formula; symmetry; system; theory; remark; result; lab value
Cu3MnSe2S2; Cmm2; -; r2SCAN; -; "vibrational entropy (50 K) 33.6 J/(mol K); vibrational entropy (100 K) 94.4 J/(mol K); vibrational entropy (200 K) 195.2 J/(mol K); vibrational entropy (298 K) 265.6 J/(mol K); vibrational entropy (600 K) 399.2 J/(mol K); vibrational entropy (1000 K) 500.0 J/(mol K)"; -
cubic InIrLi₂; No. 216; -; r2SCAN; -; "energy above hull 35 meV/atom; cohesive energy 3.49 eV/atom; states at Fermi level 0.29 per eV per atom; unenhanced Sommerfeld coefficient 2.76 mJ/(mol K²); density 8.68 g/cm³; formation energy with spin-orbit coupling -0.309 eV/atom"; -
orthorhombic ordered Zr₀.₁₈₇₅Ti₀.₈₁₂₅; No. 38; -; r2SCAN; -; "energy above hull 56 meV/atom; cohesive energy 4.82 eV/atom; states at Fermi level 0.91 per eV per atom; unenhanced Sommerfeld coefficient 2.15 mJ/(mol K²); density 5.03 g/cm³"; -
rhombohedral AlAu₄LaMg₂; No. 166; -; r2SCAN; -; "energy above hull 90 meV/atom; cohesive energy 3.73 eV/atom; states at Fermi level 0.39 per eV per atom; unenhanced Sommerfeld coefficient 7.36 mJ/(mol K²); density 10.31 g/cm³; formation energy with spin-orbit coupling -0.669 eV/atom"; -
cubic Co₅Ti; No. 216; under biaxial strain of +1.5% in the (001) plane; PBEsol+DMFT; -; electronic heat capacity coefficient γ 86.76 mJ/(mol K²); -
tetragonal B₂IrLaRu; No. 119; -; PBEsol+DMFT; -; electronic heat capacity coefficient γ 2.630 mJ/(mol K²); -
rhombohedral Au₂In₂Ni₃ (0001); No. 166; 6.7 Å thick film; PBEsol+DMFT; -; electronic heat capacity coefficient γ 15.029 mJ/(mol K²); -
rhombohedral BaC₂F₂O₆Pb₂; No. 166; -; r²SCAN+rVV10; -; "isochoric heat capacity (50 K) 77 J/(mol K); isochoric heat capacity (100 K) 147 J/(mol K); isochoric heat capacity (200 K) 204 J/(mol K); isochoric heat capacity (298 K) 234 J/(mol K); isochoric heat capacity (600 K) 282 J/(mol K); isochoric heat capacity (1000 K) 306 J/(mol K)"; -
orthorhombic Al₃Co₂GaHf₄Ir₄Ni₂; No. 42; -; PBEsol+DMFT; -; electronic heat capacity coefficient γ 48.80 mJ/(mol K²); -
tetragonal AsGaTa; No. 129; -; r2SCAN; -; "energy above hull 82 meV/atom; cohesive energy 4.95 eV/atom; states at Fermi level 0.36 per eV per atom; unenhanced Sommerfeld coefficient 2.58 mJ/(mol K²); density 10.69 g/cm³; formation energy with spin-orbit coupling -0.390 eV/atom"; -
cubic Sc₂Se₄Zn; No. 227; -; r²SCAN, harmonic, at constant volume; -; harmonic heat capacity at 298 K by r2SCAN 165.2 J/(mol K); -
La3Ge2Cl; Immm; -; r2SCAN; -; "energy above hull 0.0 meV/atom; cohesive energy 4.89 eV/atom; states at Fermi level 0.18 per eV per atom; unenhanced Sommerfeld coefficient 2.64 mJ/(mol K²); density 5.56 g/cm³"; -
monoclinic Bi₂MgS₄; No. 12; -; r2SCAN; -; "vibrational entropy (50 K) 35.7 J/(mol K); vibrational entropy (100 K) 89.6 J/(mol K); vibrational entropy (200 K) 179.9 J/(mol K); vibrational entropy (298 K) 242.9 J/(mol K); vibrational entropy (600 K) 360.5 J/(mol K); vibrational entropy (1000 K) 448.7 J/(mol K)"; -
amorphous Fe₇₉B₁₆C₅ (at.%); -; -; r2SCAN; a learned potential made the glass; "vibrational entropy at 300 K 2.96 k_B per atom; zero-point energy 49.6 meV/atom"; -
CaCu5; P6/mmm; element: Ca; r²SCAN, harmonic; -; "ratio of the lowest phonon gap's upper edge to its lower (1 if there is no gap) by r2SCAN 1; zero-point energy by r2SCAN 29.4 meV per atom; vibrational entropy at 298 K by r2SCAN 204.6 J/(mol K); mean frequency of Ca's vibrations by r2SCAN 168 cm⁻¹; mean force constant of Ca by r2SCAN 73 N/m; root-mean-square displacement of Ca along one axis at 0 K by r2SCAN 0.0533 Å"; -
tetragonal Cu₄MnScZn₂; No. 123; -; r2SCAN; -; "energy above hull 72 meV/atom; cohesive energy 3.37 eV/atom; states at Fermi level 0.43 per eV per atom; unenhanced Sommerfeld coefficient 8.16 mJ/(mol K²); density 7.39 g/cm³"; -
tetragonal BiGa₄Pd₁₅; No. 123; -; r2SCAN; -; "energy above hull 48 meV/atom; cohesive energy 4.17 eV/atom; states at Fermi level 0.66 per eV per atom; unenhanced Sommerfeld coefficient 31.2 mJ/(mol K²); density 11.41 g/cm³; formation energy with spin-orbit coupling -0.397 eV/atom"; -
Y2TeO6; P21/c; -; r2SCAN; -; "vibrational entropy (50 K) 10.8 J/(mol K); vibrational entropy (100 K) 41.4 J/(mol K); vibrational entropy (200 K) 110.7 J/(mol K); vibrational entropy (298 K) 171.0 J/(mol K); vibrational entropy (600 K) 304.2 J/(mol K); vibrational entropy (1000 K) 413.1 J/(mol K)"; -
Zr3Ti2N5; I4/mmm; (001) surface, 11.1 Å film; PBEsol+DMFT; -; electronic heat capacity coefficient γ 11.60 mJ/(mol K²); -
orthorhombic CaO₃V; -; 8 GPa; PBEsol+DMFT; -; electronic heat capacity coefficient γ 8.940 mJ/(mol K²); CaO3V (Pnma): Sommerfeld coefficient = 9.25 mJ/(mol K²) (below 20 K, by heat-pulse calorimetry, on a polycrystal)
orthorhombic GaInZnZr; No. 47; -; r2SCAN; -; "energy above hull 38 meV/atom; cohesive energy 3.52 eV/atom; states at Fermi level 0.26 per eV per atom; unenhanced Sommerfeld coefficient 2.48 mJ/(mol K²); density 7.75 g/cm³"; -
triclinic MgNpO₆Ru; No. 2; -; PET-OMat, harmonic, on a structure that the potential relaxed and DFT didn't; -; "ratio of the lowest phonon gap's upper edge to its lower (1 if there is no gap) by a learned potential 1.03; zero-point energy by a learned potential 64.4 meV per atom; vibrational entropy at 298 K by a learned potential 171.9 J/(mol K)"; -
cubic CoGaNiTa; No. 216; -; r2SCAN; -; "energy above hull 69 meV/atom; cohesive energy 5.36 eV/atom; states at Fermi level 0.44 per eV per atom; unenhanced Sommerfeld coefficient 4.16 mJ/(mol K²); density 11.72 g/cm³; formation energy with spin-orbit coupling -0.318 eV/atom"; -
amorphous As₁₉Te₈₁ (at.%); -; -; r²SCAN+rVV10; a learned potential made the glass; "vibrational entropy at 300 K 6.04 k_B per atom; zero-point energy 17.8 meV/atom"; -
tetragonal Fe₂MnPt₉; No. 123; -; r2SCAN; -; "energy above hull 1 meV/atom; cohesive energy 5.68 eV/atom; states at Fermi level 0.61 per eV per atom; unenhanced Sommerfeld coefficient 17.3 mJ/(mol K²); density 17.99 g/cm³; formation energy with spin-orbit coupling -0.353 eV/atom"; -
monoclinic Bi₅Sb₇; No. 8; -; r²SCAN+rVV10; -; "cohesive energy 2.70 eV/atom; states at Fermi level 0.016 per eV per atom; unenhanced Sommerfeld coefficient 0.5 mJ/(mol K²); density 8.00 g/cm³; formation energy with spin-orbit coupling 0.020 eV/atom"; -
CuAl with Pd substituted for 4 of the 10 Cu atoms; -; -; r2SCAN; -; "volume change on forming from the elements -0.290 %; heat of formation -0.495 eV/atom; energy above competing phases 0.027 eV/atom"; -
rhombohedral Hf₆Zn₇; No. 166; -; r2SCAN; -; "energy above hull 0.0 meV/atom; cohesive energy 3.98 eV/atom; states at Fermi level 0.49 per eV per atom; unenhanced Sommerfeld coefficient 14.9 mJ/(mol K²); density 11.3 g/cm³; formation energy with spin-orbit coupling -0.255 eV/atom"; -
AgIn₂ with Cu substituted for 1 of the 8 Ag atoms; -; -; r2SCAN; -; "volume change on forming from the elements -4.37 %; heat of formation -0.0383 eV/atom; energy above competing phases 0.0021 eV/atom"; -
tetragonal Bi₂CCa₂Sc₂; No. 139; -; r2SCAN; -; "energy above hull 0.0 meV/atom; cohesive energy 4.46 eV/atom; states at Fermi level 0.03 per eV per atom; unenhanced Sommerfeld coefficient 0.49 mJ/(mol K²); density 5.84 g/cm³; formation energy with spin-orbit coupling -0.957 eV/atom"; -
NbO2; Pnma; -; PBEsol+DMFT; -; electronic heat capacity coefficient γ 7.203 mJ/(mol K²); -
cubic Pa₇Tl; No. 225; -; r2SCAN; -; "energy above hull 10 meV/atom; cohesive energy 5.83 eV/atom; states at Fermi level 1.65 per eV per atom; unenhanced Sommerfeld coefficient 31.12 mJ/(mol K²); density 15.33 g/cm³; formation energy with spin-orbit coupling -0.002 eV/atom"; -